First-principles data

Within r2SCAN+rVV10, C6H7BrClN (P-1, no. 2) is found to have a volume of 11 Å³ per atom. In experiments on it, the volume is 11.65 Å³/atom (153 K, diffraction).

LaPdGa (Pnma) was studied in r²SCAN, where its mean Bader basin volume (La) equals 22.3 Å³, its mean Bader basin volume (Pd) equals 23.7 Å³ and its mean Bader basin volume (Ga) equals 19.2 Å³.

B2 CoFe (Pm-3m) was studied in r2SCAN+SOC, where its density of states within about 0.2 eV of the Fermi level equals 0.366 states/eV per atom, its largest spin moment on one atom equals 3.034 μB and its largest orbital moment on one atom, in size equals 0.060 μB. When CoFe (Pm-3m) is measured, the ordered moment is 2.9 μB (for Fe, ordered alloy, neutron diffraction and magnetometer).

Within r2SCAN+rVV10, Cs2AuHgCl (cesium gold mercury chloride) (P4/nmm, no. 129) is found to have an energy above hull of 51 meV/atom, a cohesive energy of 2.55 eV/atom, a density of 6.23 g/cm³ and a formation energy with spin-orbit coupling of -1.050 eV/atom.

the Ta-Ti-W compound TaTiW6 (P4/mmm, no. 123) was studied in MACE-MPA-0 (machine-learned potential), where its shear modulus (Hill average) equals 119.3 GPa, its Young's modulus (Hill average) equals 317.7 GPa, its elastic constant C11 equals 466.1 GPa, its elastic constant C12 equals 260.6 GPa, its elastic constant C13 equals 215.3 GPa and its elastic constant C33 equals 513.4 GPa.

Hf2SbAsBi2 (P4mm) was studied in r²SCAN, where its volume equals 25 Å³ per atom.

Within r²SCAN, ZrMnAs2 (zirconium manganese arsenide) (P4/nmm, no. 129) is found to have a states at the Fermi level per eV per atom of its element (Zr 4d) of 0.42, a states at the Fermi level per eV per atom of its element (Mn 3d) of 0.75, a states at the Fermi level per eV per atom of its element (As 4s) of 0.025 and a states at the Fermi level per eV per atom of its element (As 4p) of 0.14.

Within r2SCAN+rVV10, La2PS (R-3m, no. 166) is found to have a shear modulus of 47 GPa and a Young's modulus of 119 GPa.

Within r²SCAN, K3B6O10Cl (R3m) is found to have a bulk modulus of 57 GPa.

Within HSE06, Co2(OH)3Br (C2/m, no. 12) is found to have an electronic permittivity of 3.25, a refractive index of 1.80, a birefringence of 0.041, a reflectance below the gap of 0.082 and an electronic polarisability of 10.6 Å³ per formula unit.

the Sr-La-Pt compound SrLa2Pt2 (P4/mbm, no. 127) was studied in r²SCAN, where its interband ε2 (0.5 eV) equals 73, its interband ε2 (0.75 eV) equals 45, its interband ε2 (1 eV) equals 34, its interband ε2 (1.25 eV) equals 29, its interband ε2 (1.5 eV) equals 21 and its interband ε2 (2 eV) equals 11.

The (101) surface of Ti2Rh4Ni2B (I4/mmm) (17.7 Å film) was studied in PBEsol, where its density of states within about 0.2 eV of the Fermi level equals 0.819 states/eV per atom.

Within r²SCAN, NiCuSn2 (P-3m1) (remark: metallic, and in good metals electrons carry most of the heat) is found to have a bulk over shear modulus of 2.31, a longitudinal sound speed of 4.48 km/s, a transverse sound speed of 2.35 km/s, a mean sound speed of 2.63 km/s, a Debye temperature of 300 K and a minimum lattice thermal conductivity of 0.75 W/(m K).

BaLaInO4 (barium lanthanum indium oxide) (Pca21, no. 29) was studied in r2SCAN shifted to the HSE06 gap, where its refractive index at 589 nm (along a) equals 2.05, its refractive index at 589 nm (along b) equals 2.05 and its refractive index at 589 nm (along c) equals 2.03.

the interface of InSb0.1875As0.8125 with InAs (substrate: InSb0.1875As0.8125(001)) was studied in HSE06 + spin-orbit coupling, where its electron barrier from the first layer into the second equals -0.059 eV, its hole barrier from the first layer into the second equals 0.119 eV, its theoretical first layer's gap equals 0.109 eV and its theoretical second layer's gap equals 0.169 eV.

Within r2SCAN+U, Er2Co(SO4)2(TeO3)2 (P-1, no. 2) is found to have a hole mass (at 7° from a) of 6.0 m_e and a hole mass (at 16° from [11−1]) of 12 m_e.

the Hf-Zr-In-Al compound HfZrInAl (P4mm, no. 99) was studied in HSE06, where its lowest optical phonon at the zone centre (negative if imaginary) equals 92.03 cm⁻¹.

LaGaSe2 (R-3m) was studied in PET-OMat-S (machine-learned potential), where its elastic constant C44 equals 25.08 GPa, its Poisson's ratio (Hill average) equals 0.241, its longitudinal speed of sound in a polycrystal equals 3.471 km/s, its transverse speed of sound in a polycrystal equals 2.027 km/s and its elastic Debye temperature equals 215.6 K.

Within SCAN, C12H12S4 (P21/c) (at 4 GPa) is found to have a theoretical smallest direct gap of 1.252 eV.

Within Boltzmann equation in r2SCAN+rVV10, GeSiS3 (P21/c, no. 14) is found to have a share of the lattice thermal conductivity that is tunnelling between modes at 300 K by the Boltzmann equation in r2SCAN of 7.08 %, a ratio of the best direction's lattice thermal conductivity to the worst's at 300 K by the Boltzmann equation in r2SCAN of 3.43, a lattice thermal conductivity in its worst direction at 300 K by the Boltzmann equation in r2SCAN of 1.00 W/(m K), a mean width of the phonons, as a share of their frequency, at 300 K by the Boltzmann equation in r2SCAN of 2.15 % and a mean lattice thermal conductivity in r2SCAN with dispersion forces at 300 K of 1.8 W/(m K).

Rh2Cu (C2/m) was studied in r²SCAN, where its magnetisation equals 0.26 T and its spin polarisation at Fermi level equals -2 %.

Within rVV10, MnSnTaS6 (P3m1) is found to have a density of states within about 0.2 eV of the Fermi level of 0.345 states/eV per atom, a spin polarisation near the Fermi level of -32.70 %, a shear modulus (Hill average) of 24.49 GPa, a Young's modulus (Hill average) of 61.47 GPa, an elastic constant C11 of 135.9 GPa and an elastic constant C12 of 32.97 GPa.

the Cmc21 SrBi2Ta2O9(100)/Fd-3m Si(110) interface, lattice match 2 was studied in r2SCAN+rVV10, where its shortest distance across equals 1.65 Å.

Within r²SCAN, Ag3AsSe3 (R3c) is found to have a nearest neighbours (As–Se) of 2.43 Å and a nearest neighbours (Ag–Se) of 2.56 Å.

Hg2InSbTe2 (P3m1, no. 156) was studied in r2SCAN+rVV10, where its formation energy equals -0.1 eV per atom.

Within r2SCAN+rVV10 shifted to the HSE06 gap, SrLaAuSe2S (Cmcm, no. 63) is found to have a refractive index at long wavelengths of 2.67, an electronic permittivity of 7.14, a refractive index at 589 nm of 2.99, a birefringence at long wavelengths of 0.030, a birefringence at 589 nm of 0.101 and an onset of direct absorption at 1 per μm of 2.19 eV.

Within r²SCAN, Mn3N4 (Pnma) is found to have a resistivity times mean free path along worst axis of 78.1 ×10⁻¹⁶ Ω m².

Within r²SCAN, TmNi2Al3 (P6/mmm) is found to have a mean Bader charge (Tm) of 1.59 e, a mean Bader charge (Ni) of -2.60 e and a mean Bader charge (Al) of 1.20 e.

Within r²SCAN, MgAgAu2Zn2 (P-3m1) is found to have a field gradient Vzz (Zn) of 3.20 ×10²¹ V/m², a field gradient's asymmetry (Zn) of 0.00, a quadrupole coupling size (Zn) of 9.45 MHz and a highest NQR line (Zn) of 2.83 MHz.

the La-Ni-Ga compound La2NiGa3 (Fmmm, no. 69) was studied in r²SCAN, where its formation energy equals -0.6 eV per atom.

Y2Pt4AuSi3 (yttrium platinum gold silicide) (P-4m2, no. 115) was studied in r²SCAN, where its theoretical band gap with spin-orbit coupling equals 0.00 eV.

Hf2Mn3Ge (hafnium manganese germanide) (P63/mmc, no. 194) was studied in r²SCAN, where its mean Bader basin volume (Hf) equals 15.8 Å³, its mean Bader basin volume (Mn) equals 15.1 Å³ and its mean Bader basin volume (Ge) equals 19.4 Å³.